[HSE06 hybrid DFT] CsCo2S2 [#139]: theoretical band gap = 0.00 eV
[DFT (PBEsol)] MnPt7 [#65], -1.5% biaxial strain in the (001) plane: lattice constant a = 5.397 Å, lattice constant b = 10.91 Å, lattice constant c = 3.968 Å, density = 20.19 g/cm³, mean distance to the nearest neighbour = 2.674 Å, shortest distance from Pt to its first shell of neighbours = 2.652 Å
[r2SCAN meta-GGA] Rh5Ni [#123]: lattice constant a = 2.679 Å, lattice constant c = 11.04 Å, density = 12.02 g/cm³, mean distance to the nearest neighbour = 2.617 Å, shortest distance from Ni to its first shell of neighbours = 2.554 Å, longest distance from Ni to its first shell of neighbours = 2.679 Å
[r2SCAN meta-GGA] Ti2ZnN MAX phase: resistivity rise at 300 K = 0.38 % per K, resistivity at 77 K = 5.3 μΩ cm, resistivity of 8nm wire along best of three axes at 300 K = 41 μΩ cm, current weighted mean free path at 300 K = 5.3 nm, Drude lifetime at 300 K = 11 fs, electronic thermal conductivity by Wiedemann Franz at 300 K = 21 W/(m K)
[r2SCAN meta-GGA] Ni8In2P [#123]: plasma frequency = 2.76 eV, rms Fermi velocity = 2.62 ×10⁵ m/s, resistivity times mean free path = 20.8 ×10⁻¹⁶ Ω m², lowest plasma frequency = 2.30 eV, highest plasma frequency = 2.96 eV, resistivity times mean free path along best axis = 19.0 ×10⁻¹⁶ Ω m²
[r2SCAN meta-GGA] gupeiite (triiron silicide) (remark: doubtful): volume = 11.1 Å³/atom [measured: volume = 11.34 Å³/atom (diffraction)]
[r2SCAN meta-GGA] Y5Pd4In [#123]: elastic constant (C11) = 134 GPa, elastic constant (C12) = 63.9 GPa, elastic constant (C13) = 67.3 GPa, elastic constant (C33) = 125 GPa, elastic constant (C44) = 32.9 GPa, elastic constant (C66) = 31.6 GPa
[r2SCAN meta-GGA] YbHgSn (0001) surface [#186], top layer Sn, then Hg: work function = 4.45 eV
[r2SCAN meta-GGA] MgNbNi2 [#225]: interband ε2 (3 eV) = 22, interband ε2 (5 eV) = 4.5
[r2SCAN+rVV10] Sr3Y2UP6 [C2/m]: electron mass (along b) = 7.8 m_e, electron mass (at 5° from a) = 10 m_e, electron mass (at 5° from the normal to the ab plane) = 12 m_e
[r2SCAN+rVV10] EuMg2Bi2 [#164]: electron mass (in the ab plane) = 0.21 m_e, electron mass (along c) = 11 m_e
[r2SCAN meta-GGA] LaPt2Sb2 [P4/nmm]: field gradient's asymmetry (La) = 0.00